First-principles data

r2SCAN+rVV10 run on HgInAlTe4 in I-4 finished: volume = 33.4 Å³ per atom
r2SCAN+D3(BJ) run on In2AlBP4 in I-42m finished: volume = 20.0 Å³ per atom
LDA run on Ne in Fm-3m finished: volume = 14.3 Å³ per atom
r2SCAN+rVV10 run on KUBr6 in R-3 finished: volume = 33.9 Å³ per atom
rev-vdW-DF2 run on L10 AuCu in P4/mmm, -1.5% biaxial strain in the (100) plane finished: volume = 14.6 Å³ per atom [measured: unstrained AuCu (P4/mmm): volume 14.39 Å³/atom (diffraction)]
r2SCAN run on BaPdPu2S4 in Cmcm finished: volume = 24.2 Å³ per atom
r2SCAN run on Ti3Zn in Pmmn finished: volume = 16.2 Å³ per atom
r2SCAN run on MoNi12Al3 in P4/mmm finished: volume = 11.1 Å³ per atom
r2SCAN run on Zr3Al4C6 in R-3m finished: volume = 12.2 Å³ per atom [measured: Zr3Al4C6 (R3m): volume 11.97 Å³/atom (diffraction)]
r2SCAN+rVV10 run on C6H4F3N in P212121 finished: volume = 10.0 Å³ per atom [measured: volume 10.79 Å³/atom (200 K, diffraction)]
r2SCAN run on Ge2N2S in Cmc21 finished: volume = 15.8 Å³ per atom
PBEsol run on CaFeSb2 in P4/nmm finished: volume = 22.7 Å³ per atom
r2SCAN+D3(BJ) run on BNH2 in P43212, at 2 GPa finished: volume = 8.0 Å³ per atom [measured: BNH2 (P43212) at ambient pressure: volume 10.14 Å³/atom (diffraction)]
optPBE-vdW run on Cu3Co4Si in I4/mmm finished: volume = 11.2 Å³ per atom
r2SCAN run on Pb(OH)Cl in Pnma finished: volume = 17.6 Å³ per atom [measured: volume 17.33 Å³/atom (diffraction)]
r2SCAN run on GeTe2 in I-42d finished: volume = 36.0 Å³ per atom